Computed values

DFT-r2SCAN gives Co₂B (space group I4/mcm, #140) (300 K) a cubic forces at classical thermal displacements percent of harmonic of 14, a four phonon percent of heat carrying phonons scattering of 13 and a tunnelling percent of conductivity of 1. DFT-r2SCAN gives MgS (space group F-43m) a volume of 23 Å³/atom. As measured, MgS (Fm-3m) has a volume of 17.61 Å³/atom (diffraction). DFT-r2SCAN predicts that TaWN₂ (space group Pc, #7) has a volume of 10 Å³/atom. DFT-r2SCAN predicts that LiNiPa₂S₅ (space group Cmc2₁, #36) has a mean Bader charge (Li) of 0.90 e, a mean Bader charge (Ni) of 0.33 e, a mean Bader charge (Pa) of 2.15 e and a mean Bader charge (S) of -1.11 e. DFT-HSE06 predicts that CrNi (space group P4/mmm, #123) has a lowest optical phonon at the zone centre (negative if imaginary) of 183.3 cm⁻¹. SevenNet-0 (machine-learned potential) gives CaNiO₂ (space group P4/mmm, #123) (at 8 GPa) a volume of 11 Å³/atom. DFT-PBEsol gives Ru₃Rh₂NiAl₂ (space group P4/mmm, #123) a density of states within about 0.2 eV of the Fermi level of 0.861 states/eV per atom. r²SCAN with HSE06 band edges gives Sb_Ge in ordered Ge₀.₄₃₇₅Si₀.₅₆₂₅ (space group Pm, #6) (1a site (0.63, 0, 0.63), most favorable growth conditions for the defect) (remark: further charges may be stable) a formation energy with Fermi level at valence band top (charge +1) of 0.24 eV and a formation energy with Fermi level at valence band top (charge 0) of 1.21 eV. MVS gives titanite-type CaGe₂O₅ (space group C2/c, #15) (at 16 GPa) a calculated band gap of 4.7 eV. DFT-r2SCAN predicts that BaPdCuSn₂ (space group I4̄m2, #119) has a volume of 25 Å³/atom. DFT-r2SCAN predicts that ZrCoP (space group P63/mmc) has a volume of 15 Å³/atom. r²SCAN+rVV10 predicts that ordered GeBr₀.₅Cl₁.₅ (space group C2/m, #12) has a nearest neighbours (Ge–Cl) of 2.34 Å and a nearest neighbours (Ge–Br) of 2.67 Å. r²SCAN+rVV10 gives the 2D heterostructure MoTeSe/MoTe₂ a binding energy of 17.42 meV/Å², a spacing of 3.679 Å and an interface dipole of 0.107 eV. HSE06 + SOC gives ordered Ba₁.₅Sr₀.₅Si (space group Pmc2₁, #26) a undoped carriers of each sign (300 K) of 1.3e+14 per cm³, a undoped carriers of each sign (600 K) of 1.6e+17 per cm³ and a undoped carriers of each sign (900 K) of 2.8e+18 per cm³. r²SCAN + SOC predicts that p-type carriers in Bi₂Ge₃Te₆ (space group R3m, #160) (remark: The undoped crystal's own electrons and holes change the coefficient by 10 μV/K or more up to 10²⁰ per cm³ at 300 K, up to 10²⁰ at 600 K and up to 10²⁰ at 900 K, and the second set's often at heavier doping and lower temperature too. Those values, of which some even have their sign reversed, hang on the overlap, and on giving electrons and holes the same relaxation time. r2SCAN can close a real gap. HSE06 gives these bands no gap) has a Seebeck coefficient at 600 K (doping 1e+18 per cm³) of -18 μV/K, a Seebeck coefficient at 600 K (doping 1e+20 per cm³) of 14 μV/K and a Seebeck coefficient at 600 K (doping 1e+21 per cm³) of 26 μV/K. r²SCAN+rVV10 predicts that Sr₃Nb₆O₁₁ (space group P3̄m1, #164) has a largest acousto-optic figure of merit for longitudinal sound of 2.03 10⁻¹⁵ s³/kg, a largest Brillouin figure n⁷p²/ρv of 198 10⁻⁹ m² s/kg, a change of the mean refractive index with pressure of 1.48 10⁻³ per GPa and a largest stress-optic coefficient of 6.85 per TPa.